Compound  Symmetry  Case  expt.  Method  Remark  Volume [Å³/atom]
CsRbPtH$_4$  I$\bar{4}$m2  -  -  r²SCAN+rVV10  -  21.9
Ag3BiSe4  P-43m  -  -  MS2  -  27.8
Au$_2$SbAsTe$_2$  P2$_1$/c  -  -  r²SCAN+rVV10  -  26.1
Ga3Al5PAs7  Pm  -1.6% uniaxial strain along [001]  -  r2SCAN meta-GGA  -  22.3
TiGaB  P-6m2  +0.5% biaxial strain in the (0001) plane  -  DFT (PBEsol)  -  12.0
Ba2MgB2S6  C2/m  -  -  r2SCAN meta-GGA  -  22.7
YPt2Sn  Fm-3m  -  -  DFT (PBEsol)  -  19.0
Cs$_3$La$_2$BiTe$_6$  C2/m  -  -  r²SCAN+rVV10  -  42.1
Nb$_2$NiSeS$_4$  Cmcm  -  -  r²SCAN+rVV10  -  20.1
monoclinic Cu2Al2SeSTe2  C2, #5  -  -  optB88-vdW  -  24.3
KRbBr$_2$F$_2$  I4mm  -  -  DFT (PBEsol)  -  24.9
full-Heusler Fe$_2$MnSi  -  -  volume 10.92 Å³/atom (diffraction)  r2SCAN meta-GGA  -  10.8
Pt3Mn4  R3  -  -  r2SCAN meta-GGA  not the ground state  15.2
Fe4GaAl3  P4/mmm  -  -  r2SCAN meta-GGA  -  12.8
Ruddlesden-Popper Ba$_2$ZrO$_4$  I4/mmm  uniaxial strain ε = +1% along [001]  unstrained Ba2ZrO4 (I4/mmm): volume 17.16 Å³/atom (diffraction)  rigid-ion Morse (force field)  -  17.2
Rb$_2$AcTa$_2$O$_7$  I4/mmm  -  -  r2SCAN meta-GGA  -  15.4
Zr11VO24  P1  -  -  r²SCAN+U  -  11.7
MgInAlO$_4$  Imma  -  -  MACE-MPA-0 (machine-learned potential)  -  11.5
K$_4$Mg$_2$SnSi  Amm2  -  -  PET-OMat-S (machine-learned potential)  -  37.3
NaAgF$_2$  Pmma  -  -  SevenNet-0 (machine-learned potential)  -  14.8
V9O23  Pmmn  -  -  r²SCAN+U  -  15.3
SrYAu$_2$Ge$_2$  P$\bar{3}$m1  -  -  r2SCAN meta-GGA  -  23.3
lanthanum arsenate  I4$_1$/amd  -  -  SevenNet-0 (machine-learned potential)  -  15.4
SrYAuSe$_3$  Cmcm  -  -  PET-OMAD-S (machine-learned potential)  -  24.4